Computed values

Within r2SCAN, RhAu₃Zn₄ (P4/mmm, no. 123) is found to have a principal component of the electric field gradient at the rhodium site of 1.82 ×10²¹ V/m² and a rhodium electric field gradient (EFG) asymmetry parameter of 0.00.

Within r2SCAN, blue gold (AuIn₂) (+3% biaxial strain in the (110) plane) is found to have an average volume per atom of 24.4 Å^3/atom. In experiments on unstrained AuIn2 (Fm-3m), the volume is 22.91 Å³/atom (diffraction).

Within r2SCAN, LaAg₄Sn (F4̄3m, no. 216) is found to have a mean Bader effective charge QB of La of 1.50 e, a mean Bader effective charge QB of Ag of -0.29 e and a mean Bader effective charge QB of Sn of -0.35 e.

Within r2SCAN, LaAuSn (F4̄3m, no. 216) (at 300 K) is found to have a frequency below which phonons contribute 50% of κL in 100 nm grains of 43 cm⁻¹ and a frequency below which phonons contribute 90% of κL in 100 nm grains of 132 cm⁻¹.

BiNbO₄ (Cmc2₁, no. 36) (-2% uniaxial strain along [010]) was studied in LAK, where its hole eff. mass (directional harmonic avg.) equals 1.526 m₀.

Pr2Fe2O3Se2 (I4/mmm) (+1.5% biaxial strain in the (001) plane) was studied in HSE06, where its highest spin magnetic moment among all atomic sites equals 3.319 Bohr magnetons.

Ba3As14 (P21/c) was studied in r2SCAN+rVV10, where its heat of formation equals -0.57 eV atom⁻¹.

Within r2SCAN, TiNi₂In₂ (P3̄m1, no. 164) is found to have a √⟨v_F²⟩ of 3.35 10⁵ m/s, an unscreened plasma frequency along a of 1.78 eV, a plasma energy along the b direction of 1.78 eV and a c-axis plasma frequency of 3.15 eV.

Within PBE+D3, Pb (Fm3̄m, no. 225) is found to have an average volume per atom of 30.5 Å^3/atom. Experiment gives it a volume of 30.33 Å³/atom (diffraction).

NpAl₃ (Pm3̄m, no. 221) was studied in r2SCAN, where its reflectivity (450 nm) equals 55 %, its reflectivity (550 nm) equals 56 %, its reflectivity (633 nm) equals 54 % and its reflectivity (650 nm) equals 54 %.

Within r2SCAN, Er(SeO₃)Cl (Pnma, no. 62) (at 600 K) is found to have a size of cubic forces relative to harmonic forces in per cent for classical thermal motion of 22, a percentage share of four-phonon interactions in the scattering of heat-conducting phonons of 33 and a coherences' conductivity κC as a percentage of total lattice thermal conductivity of 28.

Within r2SCAN, AgHg₂TcF₆ (P2/m, no. 10) is found to have a Fermi-level DOS including spin-orbit effects of 0.14 per eV per atom.

Ca₃Ag₃Zn₂ (Cmcm, no. 63) was studied in r2SCAN (remark: metallic, and in good metals electrons carry most of the heat), where its Pugh's ductility index (B/G) equals 2.58, its longitudinal wave speed cL equals 3.80 km/s, its shear wave velocity equals 1.92 km/s, its average sound velocity equals 2.15 km/s, its Debye temperature (ΘD) equals 225 K and its amorphous limit of the lattice thermal conductivity equals 0.52 W m-1 K-1.

Within r2SCAN, Sr₂PdAg₂ (C2/m, no. 12) is found to have an electron occupation of the 4d subshell per palladium atom of 9.7, a barycentre of the filled part of the Pd 4d band referenced to the Fermi energy of -2.32 eV, an electron occupation of the 4d subshell per silver atom of 9.9 and a barycentre of the filled part of the Ag 4d band referenced to the Fermi energy of -4.89 eV.

Within r2SCAN+rVV10, Cu(C₃H₄O₃N)₂·2H₂O (P1̄, no. 2) is found to have a Pugh's ductility index (B/G) of 2.14, a longitudinal wave speed cL of 3.97 km/s, a shear wave velocity of 2.13 km/s, an average sound velocity of 2.38 km/s, a Debye temperature (ΘD) of 347 K and an amorphous limit of the lattice thermal conductivity of 1.1 W m-1 K-1.

I4/mmm MoSi2(110) on Cmc21 SrBi2Ta2O9(100) was studied in r2SCAN+rVV10 (remark: this method failed a lab check: work of separation), where its work of separation per unit area equals 1.73 J/m².